Computed values

SrFeO3 in P63/mmc by r2SCAN+U → mean atomic volume 12 Å^3/atom
Sr2BiTaO6 in Fm-3m by AM05 → mean atomic volume 16 Å^3/atom
olivine-type LiScSiO4 by r2SCAN → mean atomic volume 11 Å^3/atom; vs observed: volume = 10.70 Å³/atom (diffraction)
Cs2AlF5 in P4/mmm by sX-LDA → mean atomic volume 19 Å^3/atom; vs observed: Cs2AlF5 (Pmn21): volume = 19.29 Å³/atom (295 K, diffraction)
Pd7Pt5 in C2/m by r2SCAN → mean atomic volume 15 Å^3/atom
Cr2CoNi2Be20Al5 in I-4m2 by r2SCAN → mean atomic volume 9 Å^3/atom
BaRh2GaP in I4mm by r2SCAN → mean atomic volume 21 Å^3/atom
CaMgO2 in Pmmn by PBEsol → mean atomic volume 12 Å^3/atom
monoclinic HfO2 in P21/c by r2SCAN+rVV10 → mean atomic volume 11 Å^3/atom; vs observed: volume = 11.53 Å³/atom (diffraction)
SiHF3 in P63, 8 GPa by LDA → mean atomic volume 9 Å^3/atom
Cs2ThI4Br2 in C2/m by PET-OMat-S (machine-learned potential) → mean atomic volume 50 Å^3/atom
HfTi3N2 in Amm2 by r2SCAN+rVV10 → mean atomic volume 13 Å^3/atom
CsInS2 in I-4m2 by LDA → mean atomic volume 28 Å^3/atom
Tl3Y3SnS8 in R-3m by r2SCAN+rVV10 → mean atomic volume 27 Å^3/atom
GdYAl6 in P-6m2 by r2SCAN → mean atomic volume 20 Å^3/atom
BaMnWO6 in P312, -2% uniaxial strain along [11-20] by r2SCAN → mean atomic volume 14 Å^3/atom
Cs2KEuF6 in P-1 by r2SCAN → mean atomic volume 22 Å^3/atom
Ba2RhTaO6 in P63/mmc by r2SCAN → mean atomic volume 14 Å^3/atom
KBiHf2O6 in R3 by PBEsol → mean atomic volume 14 Å^3/atom
TaW7 in P4/mmm, (100) plane strained biaxially by -1% by r2SCAN → mean atomic volume 16 Å^3/atom
RbBaMnS4 in P21/m by r2SCAN+rVV10 → mean atomic volume 27 Å^3/atom
PdPtS2 in P42/m by r2SCAN → mean atomic volume 17 Å^3/atom
Fe7Co in Cmmm by r2SCAN → mean atomic volume 12 Å^3/atom
Hg4MgSe4Te in Imm2 by mBEEF → mean atomic volume 30 Å^3/atom
PdPtGe2 in Pmn21 by r2SCAN → mean atomic volume 16 Å^3/atom
LiMg4Fe2H13 in P63/mmc by r2SCAN → mean atomic volume 8 Å^3/atom
Ti4WRu3 in P4/mmm by AM05 → mean atomic volume 14 Å^3/atom
BaAgGa6 in P4/mmm by r2SCAN → mean atomic volume 21 Å^3/atom
YPtP in P-6m2 by HSE06 → mean atomic volume 19 Å^3/atom
Bi6TiV2O16 in C2 by r2SCAN → mean atomic volume 15 Å^3/atom
Rh3Ru5 in P2/m by SevenNet-0 (machine-learned potential) → mean atomic volume 14 Å^3/atom
Ag3SbO4 in P-43n by PBEsol → mean atomic volume 15 Å^3/atom